DFT-r2SCAN run on Ba6RhPd in P-31c finished: states at the Fermi level per eV per atom of its element (Ba 5d) = 0.62, states at the Fermi level per eV per atom of its element (Rh 4d) = 0.11, states at the Fermi level per eV per atom of its element (Pd 4d) = 0.040
r2SCAN+rVV10 run on Hg3In2Se5S in R3 finished: theoretical least direct gap = 0.55 eV, theoretical band gap with spin-orbit coupling = 0.47 eV
DFT-r2SCAN run on Mg3Zn5 in Cmmm finished: interband ε2 (3 eV) = 4.8, interband ε2 (5 eV) = 1.3
DFT-r2SCAN run on Pd2Cu3Au in Cmmm finished: mean interband ε2 from 800 to 2500 nm = 26
r2SCAN+rVV10 run on Li4MnSn2Se7 in Cc finished: field gradient Vzz (Mn) = 0.88 ×10²¹ V/m², field gradient's asymmetry (Mn) = 0.81, quadrupole coupling size (Mn) = 7.04 MHz, highest NQR line (Mn) = 1.92 MHz
WC run on ilmenite-type MgGeO3 in R-3, Pt substituting for Mg, 1 in 8 (remark: doubtful) finished: theoretical widest gap near the Fermi level = 1.060 eV; vs experiment: undoped MgGeO3 (Pbca): optical gap 5.68 eV (polycrystal, 295 K, diffuse reflectance)
r2SCAN shifted to the HSE06 gap run on CaCrNpO6 in C2/c finished: refractive index at 589 nm (at 19° from c) = 2.02, refractive index at 589 nm (at 21° from a) = 2.41, refractive index at 589 nm (along b) = 2.43
DFT (LDA) run on MgZnO2 in R-3m finished: theoretical smallest direct gap = 2.269 eV; vs experiment: MgZnO2 (alloy, P63mc): band gap 4.5 eV (film)
DFT-r2SCAN run on Mn3ZnN antiperovskite finished: volume = 12 Å³/atom; vs experiment: volume 11.88 Å³/atom (diffraction)
r2SCAN+U run on Sr2EuFeO5 in Fmmm finished: energy of formation = -2.7 eV/atom
DFT-r2SCAN run on Gd2IrO6 in P321 finished: density = 7.99 g/cm³, energy above competing phases = 30 meV/atom, cohesive energy = 6.00 eV/atom
r2SCAN+rVV10 run on C5H9N2O8Yb in C222_1 finished: distance to the next valence band of its spin = 0.00 eV, distance to the valence top of the other spin = 0.25 eV
r2SCAN+rVV10 run on tetragonal Si3Ge(210) [diamond structure (310)] grown on monoclinic MgMoO4(110) finished: shortest distance across = 1.71 Å
DFT-r2SCAN run on Ca3Au2Sb in P-3m1 finished: plasma frequency = 2.64 eV, rms Fermi velocity = 5.15 ×10⁵ m/s, resistivity times mean free path = 40.2 ×10⁻¹⁶ Ω m², lowest plasma frequency = 1.96 eV, highest plasma frequency = 2.92 eV, resistivity times mean free path along best axis = 33.3 ×10⁻¹⁶ Ω m²
a photovoltaic cell's simulation (drift-diffusion, with HSE06's gap and AMSET on r2SCAN's bands) run on ullmannite-type IrSbSe in P213 finished: cell efficiency under the lamp = 15.9 %, fill factor under the lamp = 78 %, short-circuit current per watt under the lamp = 256 mA/W, open-circuit voltage under the lamp = 0.80 V
DFT-r2SCAN run on TlAg2PO4 in I222 finished: energy above hull = 0.0 meV/atom, cohesive energy = 4.21 eV/atom, density = 7.22 g/cm³, formation energy with spin-orbit coupling = -1.362 eV/atom